First-principles data

With DFT (r2SCAN), we obtain for Hf₄InN (P2/m, No. 10) an average volume per atom of 18.7 Å3/atom.
When ZnC4N4H2S6 (Pbcn) is measured, the volume is 16.62 Å³/atom (293 K, diffraction). Calculations on ZnC₄N₄H₂S₆ (Pbcn, No. 60) with r2SCAN+rVV10 yield an average volume per atom of 16.2 Å3/atom.
With DFT (r2SCAN), we obtain for NbV2Sb (P42/mmc) an average volume per atom of 16.2 Å3/atom.
With rVV10, we obtain for Y4AsP2Se (P2/m) (+1.5% biaxial strain in the (001) plane) an average volume per atom of 24.4 Å3/atom.
With DFT (PBEsol), we obtain for CaRuNiO6 (P312) an average volume per atom of 11.8 Å3/atom.
With DFT (r2SCAN), we obtain for Na2NbF7 (P-1) (no spin) an average volume per atom of 12.9 Å3/atom.
With DFT (r2SCAN), we obtain for CuAg₃Sn₂S₄Se₂ (P1, No. 1) an average volume per atom of 24.3 Å3/atom.
With r2SCAN+rVV10, we obtain for Ra₂SnTe₂S₂ (P2₁/m, No. 11) an average volume per atom of 35.3 Å3/atom.
In the lab, MgO (Fm-3m) shows a volume of 9.33 Å³/atom (diffraction). With rev-vdW-DF2, we obtain for magnesium oxide (MgO) an average volume per atom of 9.4 Å3/atom.
With AFQMC, we obtain for gallium antimonide (GaSb) (lattice parameters and atomic positions from r2SCAN+rVV10) (remark: in a supercell of 8 atoms, carried to the infinite crystal by the RPA) an average volume per atom of 28.0 Å3/atom.
Calculations on PbSiGe6 (I-4) with DFT-LDA yield an average volume per atom of 23.1 Å3/atom.
With DFT (r2SCAN), we obtain for K₃YOs₂O₉ (P3̄m1, No. 164) an average volume per atom of 13.1 Å3/atom.
Calculations on HfAlC2 (P4/mmm) with DFT (PBEsol) yield an average volume per atom of 11.2 Å3/atom.
With r2SCAN+U+rVV10, we obtain for CaMn(HAsO₄)₂·2H₂O (P1̄, No. 2) an average volume per atom of 10.7 Å3/atom.
Experiment gives FeSi2 (P4/mmm) a volume of 12.47 Å³/atom (diffraction). Calculations on iron disilicide (FeSi₂) (P4₂/mnm, No. 136) with DFT (r2SCAN) yield an average volume per atom of 14.5 Å3/atom.
With DFT (r2SCAN), we obtain for Zr2Rh5InB2 (P4/mbm) an average volume per atom of 14.1 Å3/atom.
Calculations on Ta₂Mo₂CN₃ (P3m1, No. 156) with DFT (PBEsol) yield an average volume per atom of 10.4 Å3/atom.
With rVV10, we obtain for TaGaSCl₄ (C2, No. 5) an average volume per atom of 25.9 Å3/atom.
Calculations on ordered Ga₀.₅Al₀.₅BP₂ (Pm, No. 6) (-2.4% (100) biaxial strain) with PBE0 yield an average volume per atom of 15.3 Å3/atom.
When C4H3KO4 (Pbcm) is measured, the volume is 11.52 Å³/atom (15 K, diffraction). With r2SCAN+rVV10, we obtain for C₄H₃KO₄ (Pbcm, No. 57) an average volume per atom of 11.2 Å3/atom.
Calculations on ScZr2AlC (P4/mmm) with DFT (r2SCAN) yield an average volume per atom of 18.3 Å3/atom.
With DFT (r2SCAN), we obtain for TlCaSbCl6 (P312) an average volume per atom of 32.5 Å3/atom.
Calculations on PbTaSbO₆ (P3̄1c, No. 163) with DFT (r2SCAN) yield an average volume per atom of 14.7 Å3/atom.
Calculations on Au₂Te₂Se (C2/m, No. 12) with AM05 yield an average volume per atom of 23.0 Å3/atom.
Calculations on Ca2Rh (Fm-3m) with DFT (r2SCAN) yield an average volume per atom of 27.1 Å3/atom.
Calculations on Ga₅Al₂P₃Sb₄ (R3m, No. 160) with DFT (PBEsol) yield an average volume per atom of 24.9 Å3/atom.
Measurements on WN (P-6m2) find a volume of 10.23 Å³/atom (diffraction). Calculations on δ-WN (P-6m2) with TPSS yield an average volume per atom of 10.4 Å3/atom.
With DFT (r2SCAN), we obtain for Cu6AuAl (P-6m2) an average volume per atom of 12.6 Å3/atom.
Calculations on Mg3ZnO4 (C2/m) with PET-OMat-S (machine-learned potential) yield an average volume per atom of 9.8 Å3/atom.
When Bi2O3 (Pccn) is measured, the volume is 17.62 Å³/atom (293 K, diffraction). With DFT (r2SCAN), we obtain for ε-bismuth oxide an average volume per atom of 18.2 Å3/atom.
With PET-OMAD-S (machine-learned potential), we obtain for CaY₃Pt₄Zn₂ (C2, No. 5) an average volume per atom of 20.1 Å3/atom.
With r2SCAN+rVV10, we obtain for C₁₆H₁₉BrN₂O (P1̄, No. 2) an average volume per atom of 8.7 Å3/atom.